| crystal | symmetry | system | method | remark | calculated VBM–CBM gap [eV] | experimental value |
|---|---|---|---|---|---|---|
| Ge₂As₂Se₅ | #164 | - | DD-RSH-CAM with spin-orbit coupling | - | 0.58 | - |
| BaSrMgBi₂ | #36 | - | hybrid DFT (HSE06) | - | 0.83 | - |
| ordered Sr₀.₅Ca₀.₅F₂ | #166 | - | GW (G0W0@r2SCAN) | - | 11.10 | - |
| Ti₂Si₂CrC₅ | #156 | - | PBEsol+SOC | doubtful: the gap is so narrow that the bands may be crossed or inverted | 0.02 | - |
| RhPd₂Pt₆ | #12 | - | DFT (r2SCAN) | - | 0.00 | - |
| LaCm₃O₄Cl₄ | #38 | - | hybrid DFT (HSE06) | - | 5.51 | - |
| Sb₂Se₂S | #160 | - | GW (G0W0@r2SCAN) | - | 0.66 | Sb2Se2S (alloy, Pnma): band gap 1.25 eV (nanostructure, optical absorption) |
| RbPr₂CuS₄ | #63 | - | hybrid DFT (HSE06) | 4f levels left out | 1.77 | - |
| corundum-type rhodium sesquioxide | - | using the r²SCAN-relaxed structure | HSE06 with spin-orbit coupling | - | 2.53 | optical gap 1.22 eV (Rh2O3-I, corundum, indirect, weak transition near 830 nm, reflectance) |
| Cu₂NiSn | #216 | - | hybrid DFT (HSE06) | - | 0.00 | - |
| NaPuCO5 | P63/mmc | +3.6% biaxial strain in the (11-20) plane | PBE0 | - | 5.20 | - |
| α-molybdenum diboride | #191 | (11-20)-plane biaxial strain: +3% | hybrid DFT (HSE06) | - | 0.00 | unstrained MoB2 (hexagonal, P6/mmm): band gap 0 eV (metallic, no gap) |
| ordered WSe₀.₅Te₁.₅ | #26 | sheet, 2-layer-thick film | HSE12s | - | 1.20 | - |
| Ca₄TiSn₃Si₄O₂₀ | #2 | - | PBE0 | - | 5.98 | - |
| TlCuMnTe₂Se | #11 | - | hybrid DFT (HSE06) | - | 0.00 | - |
| Th6Cd23 | Fm-3m | - | DFT (r2SCAN) | - | 0.00 | - |